Computed values

We ran r2SCAN+rVV10 on As2 Ca2 Sn1 (No. 127) and found that its energy above the hull (EAH) is 131 meV per atom, its cohesive energy E_c is 3.72 eV/atom, its Fermi-level density of states is 0.60 per eV per atom, its unrenormalised electronic heat capacity coefficient is 7.10 mJ/(mol K²), its ρ is 4.77 g/cm³ and its formation energy with SOC is -0.915 eV/atom. When ordered LaNiAs₀.₅Sb₀.₅ (No. 38) is calculated with PBEsol+DMFT, the electronic specific-heat coefficient γ is 3.513 mJ/(mol K²). When Al9 Fe2 Mg1 (No. 191) is calculated with r²SCAN, the energy above the hull (EAH) is 60 meV per atom, the cohesive energy E_c is 3.71 eV/atom, the Fermi-level density of states is 0.31 per eV per atom, the unrenormalised electronic heat capacity coefficient is 8.6 mJ/(mol K²) and the ρ is 3.28 g/cm³. We ran PBEsol+DMFT on Hf4 Nb1 Se6 Te6 W1 (No. 1) and found that its electronic specific-heat coefficient γ is 18.04 mJ/(mol K²). We ran PBEsol+DMFT on Ag3 Al4 Co2 Cu1 (No. 38) and found that its electronic specific-heat coefficient γ is 168.5 mJ/(mol K²). When NaInSi2O6 (C2/c) is calculated with r²SCAN, the constant-volume heat capacity (Cv, 50 K) is 22 J/(mol K), the constant-volume heat capacity (Cv, 100 K) is 67 J/(mol K), the constant-volume heat capacity (Cv, 200 K) is 131 J/(mol K), the constant-volume heat capacity (Cv, 298 K) is 169 J/(mol K), the constant-volume heat capacity (Cv, 600 K) is 219 J/(mol K) and the constant-volume heat capacity (Cv, 1000 K) is 237 J/(mol K). We ran r²SCAN on Au1 Ca2 Pt1 (No. 38) and found that its energy above the hull (EAH) is 10 meV per atom, its cohesive energy E_c is 4.24 eV/atom, its Fermi-level density of states is 0.34 per eV per atom, its unrenormalised electronic heat capacity coefficient is 3.20 mJ/(mol K²), its ρ is 8.20 g/cm³ and its formation energy with SOC is -0.892 eV/atom. We ran PBEsol+DMFT on Cu3Au-type Ni₃Sn and found that its electronic specific-heat coefficient γ is 9.132 mJ/(mol K²). In the lab, Ni3Sn (P63/mmc) shows a Sommerfeld coefficient of 9 mJ/(mol K²) (from the heat capacity, on a polycrystal). We ran r²SCAN on AgZnSb (Aem2) and found that its energy above the hull (EAH) is 76 meV per atom, its cohesive energy E_c is 2.29 eV/atom, its Fermi-level density of states is 0.05 per eV per atom, its unrenormalised electronic heat capacity coefficient is 0.39 mJ/(mol K²), its ρ is 7.05 g/cm³ and its formation energy with SOC is 0.010 eV/atom. When Ag1 Ca2 Cu2 Pd5 (No. 127) is calculated with r²SCAN, the energy above the hull (EAH) is 35 meV per atom, the cohesive energy E_c is 3.96 eV/atom, the Fermi-level density of states is 0.25 per eV per atom, the unrenormalised electronic heat capacity coefficient is 6.0 mJ/(mol K²) and the ρ is 8.27 g/cm³. We ran r²SCAN on Ni2 Rh1 (No. 11) and found that its energy above the hull (EAH) is 24 meV per atom, its cohesive energy E_c is 4.89 eV/atom, its Fermi-level density of states is 0.96 per eV per atom, its unrenormalised electronic heat capacity coefficient is 6.78 mJ/(mol K²) and its ρ is 10.29 g/cm³. We ran r²SCAN on Sc4MgCuGa2 (R-3m) and found that its energy above the hull (EAH) is 23 meV per atom, its cohesive energy E_c is 3.87 eV/atom, its Fermi-level density of states is 0.68 per eV per atom, its unrenormalised electronic heat capacity coefficient is 12.80 mJ/(mol K²) and its ρ is 4.45 g/cm³. When La1 P1 Ru2 Sn1 (No. 129) is calculated with r²SCAN, the energy above the hull (EAH) is 56 meV per atom, the cohesive energy E_c is 5.39 eV/atom, the Fermi-level density of states is 0.70 per eV per atom, the unrenormalised electronic heat capacity coefficient is 8.30 mJ/(mol K²), the ρ is 8.67 g/cm³ and the formation energy with SOC is -0.760 eV/atom. We ran r2SCAN+rVV10 on S1 Se1 Zr1 (No. 156) and found that its vibrational contribution to the entropy at 50 K is 10.2 J/(mol K), its vibrational contribution to the entropy at 100 K is 31.5 J/(mol K), its vibrational contribution to the entropy at 200 K is 69.6 J/(mol K), its vibrational contribution to the entropy at 298 K is 96.3 J/(mol K), its vibrational contribution to the entropy at 600 K is 146.4 J/(mol K) and its vibrational contribution to the entropy at 1000 K is 184.2 J/(mol K). We ran r²SCAN on MnPdAuIn (F-43m) and found that its energy above the hull (EAH) is 49 meV per atom, its cohesive energy E_c is 3.70 eV/atom, its Fermi-level density of states is 0.36 per eV per atom, its unrenormalised electronic heat capacity coefficient is 3.36 mJ/(mol K²), its ρ is 11.52 g/cm³ and its formation energy with SOC is -0.417 eV/atom. We ran PBEsol+DMFT on the (0001) surface of TiPt2Al4 (R-3m) (13.8 Å film) and found that its electronic specific-heat coefficient γ is 15.491 mJ/(mol K²). When Ga3 Mg1 Pd1 (No. 14) is calculated with r²SCAN, the energy above the hull (EAH) is 78 meV per atom, the cohesive energy E_c is 3.17 eV/atom, the Fermi-level density of states is 0.30 per eV per atom, the unrenormalised electronic heat capacity coefficient is 3.50 mJ/(mol K²) and the ρ is 6.55 g/cm³. When Ag1 Na2 Sb1 (No. 63) is calculated with r2SCAN+rVV10, the constant-volume heat capacity (Cv, 50 K) is 47.2 J/(mol K), the constant-volume heat capacity (Cv, 100 K) is 78.4 J/(mol K), the constant-volume heat capacity (Cv, 200 K) is 93.6 J/(mol K), the constant-volume heat capacity (Cv, 298 K) is 96.8 J/(mol K), the constant-volume heat capacity (Cv, 600 K) is 99.2 J/(mol K) and the constant-volume heat capacity (Cv, 1000 K) is 99.6 J/(mol K). We ran PET-MAD, harmonic, at constant volume, on a structure that the potential relaxed and DFT didn't on Sc2Ga3N5 (Pmn21) and found that its MLIP harmonic C_V(298 K) is 181 J/(mol K). When CuCr2Se4 (Fd-3m) is calculated with r²SCAN, the energy above the hull (EAH) is 0.0 meV per atom, the cohesive energy E_c is 3.71 eV/atom, the Fermi-level density of states is 0.34 per eV per atom, the unrenormalised electronic heat capacity coefficient is 5.53 mJ/(mol K²) and the ρ is 5.75 g/cm³. As measured, it has a density of 5.818 g/cm³ (spinel, ceramic, X-ray density). We ran r²SCAN on ErCuS2 (Pnma) and found that its vibrational contribution to the entropy at 50 K is 18.0 J/(mol K), its vibrational contribution to the entropy at 100 K is 50.0 J/(mol K), its vibrational contribution to the entropy at 200 K is 101.2 J/(mol K), its vibrational contribution to the entropy at 298 K is 136.8 J/(mol K), its vibrational contribution to the entropy at 600 K is 203.6 J/(mol K) and its vibrational contribution to the entropy at 1000 K is 254.0 J/(mol K). When Pd1 Rh4 Sc5 (No. 123) is calculated with r²SCAN, the energy above the hull (EAH) is 6 meV per atom, the cohesive energy E_c is 5.63 eV/atom, the Fermi-level density of states is 0.43 per eV per atom, the unrenormalised electronic heat capacity coefficient is 10.2 mJ/(mol K²) and the ρ is 7.34 g/cm³. We ran r2SCAN+rVV10 on amorphous (SnO₂)₀.₆₂₉(Ga₂O₃)₀.₁₄₃(SiO₂)₀.₂₂₉ (remark: a learned potential made the glass) and found that its S_vib(300 K) is 2.18 k_B per atom and its zero-point energy is 76.9 meV per atom. We ran PBEsol+DMFT on LaCr2SiGeC (P4mm) and found that its electronic specific-heat coefficient γ is 37.044 mJ/(mol K²). We ran r²SCAN on amorphous Zr₅₀Mo₃₈N₁₂ (remark: a learned potential made the glass; some cells are partly ordered) and found that its DOS(E_F) is 0.79 per eV per atom and its noninteracting Sommerfeld coefficient is 2.3 ×10⁻⁴ k_B/K per atom. We ran r2SCAN+rVV10 on Cd1 Cl8 Ga2 (No. 12) and found that its constant-volume heat capacity (Cv, 50 K) is 106 J/(mol K), its constant-volume heat capacity (Cv, 100 K) is 175 J/(mol K), its constant-volume heat capacity (Cv, 200 K) is 233 J/(mol K), its constant-volume heat capacity (Cv, 298 K) is 253 J/(mol K), its constant-volume heat capacity (Cv, 600 K) is 268 J/(mol K) and its constant-volume heat capacity (Cv, 1000 K) is 273 J/(mol K). When EuOBr (P4/nmm) is calculated with r2SCAN+rVV10, the energy above the hull (EAH) is 0.0 meV per atom, the cohesive energy E_c is 4.99 eV/atom, the Fermi-level density of states is 0.25 per eV per atom, the unrenormalised electronic heat capacity coefficient is 1.77 mJ/(mol K²) and the ρ is 6.71 g/cm³. As measured, EuOBr (P4/nmm) has a density of 6.67 g/cm³. We ran r²SCAN on Al1 Mg2 Ni2 (No. 71) and found that its energy above the hull (EAH) is 90 meV per atom, its cohesive energy E_c is 3.54 eV/atom, its Fermi-level density of states is 0.44 per eV per atom, its unrenormalised electronic heat capacity coefficient is 5.15 mJ/(mol K²) and its ρ is 4.24 g/cm³. When Au1 Bi2 Zr6 (No. 189) is calculated with r²SCAN, the energy above the hull (EAH) is 0.0 meV per atom, the cohesive energy E_c is 5.14 eV/atom, the Fermi-level density of states is 0.63 per eV per atom, the unrenormalised electronic heat capacity coefficient is 13.23 mJ/(mol K²), the ρ is 9.29 g/cm³ and the formation energy with SOC is -0.456 eV/atom. We ran r2SCAN+rVV10 on Al1 K8 Sb4 (No. 227) and found that its energy above the hull (EAH) is 29 meV per atom, its cohesive energy E_c is 2.26 eV/atom, its Fermi-level density of states is 1.04 per eV per atom, its unrenormalised electronic heat capacity coefficient is 32.0 mJ/(mol K²), its ρ is 2.65 g/cm³ and its formation energy with SOC is -0.552 eV/atom. When Sr₂GeO₄ (strontium orthogermanate) (No. 40) is calculated with r²SCAN, the constant-volume heat capacity (Cv, 50 K) is 35.7 J/(mol K), the constant-volume heat capacity (Cv, 100 K) is 74.9 J/(mol K), the constant-volume heat capacity (Cv, 200 K) is 117.6 J/(mol K), the constant-volume heat capacity (Cv, 298 K) is 139.3 J/(mol K), the constant-volume heat capacity (Cv, 600 K) is 163.1 J/(mol K) and the constant-volume heat capacity (Cv, 1000 K) is 170.1 J/(mol K). When Al4 Ir2 Ni1 Y1 (No. 166) is calculated with r²SCAN, the energy above the hull (EAH) is 98 meV per atom, the cohesive energy E_c is 5.49 eV/atom, the Fermi-level density of states is 0.49 per eV per atom, the unrenormalised electronic heat capacity coefficient is 9.12 mJ/(mol K²), the ρ is 8.26 g/cm³ and the formation energy with SOC is -0.805 eV/atom.